Sr6BiAl(BO3)6 (R-3) by the RPA on formation and cohesion (on r2SCAN's orbitals) => RPA cohesive energy 5.87 eV per atom, ΔE_f^RPA -2.97 eV per atom
ZrIn2 (I41/amd) by the RPA on formation and cohesion (on r2SCAN's orbitals) => RPA cohesive energy 4.00 eV per atom
NaBaTeF (P4/nmm) by the RPA on formation and cohesion (on r2SCAN's orbitals) => RPA cohesive energy 3.93 eV per atom, ΔE_f^RPA -2.50 eV per atom
Ca2Si5N8 (Cc) by the RPA on formation and cohesion (on r2SCAN's orbitals) => RPA cohesive energy 5.55 eV per atom, ΔE_f^RPA -1.31 eV per atom
MnFeCoGe (F-43m) by the RPA on formation and cohesion (on r2SCAN's orbitals) => RPA cohesive energy 3.80 eV per atom
B1 hafnium monocarbide by the RPA on formation and cohesion (on r2SCAN's orbitals) => RPA cohesive energy 7.77 eV per atom, ΔE_f^RPA -1.04 eV per atom [lab value: cohesive energy 8.225 eV per atom (NaCl type), formation enthalpy -208 kJ/mol (298 K)]
PdP2 (C2/c) by the RPA on formation and cohesion (on r2SCAN's orbitals) => RPA cohesive energy 3.88 eV per atom, ΔE_f^RPA -0.46 eV per atom
tribarium silicate (Ba3SiO5) (I4/mcm) by the RPA on formation and cohesion (on r2SCAN's orbitals) => RPA cohesive energy 5.65 eV per atom, ΔE_f^RPA -3.19 eV per atom
Ge2Te3 (P-31m) by the RPA on formation and cohesion (on r2SCAN's orbitals) => RPA cohesive energy 2.87 eV per atom, ΔE_f^RPA 0.01 eV per atom
Hf3CuO (Cmcm) by the RPA on formation and cohesion (on r2SCAN's orbitals) => RPA cohesive energy 6.09 eV per atom, ΔE_f^RPA -1.14 eV per atom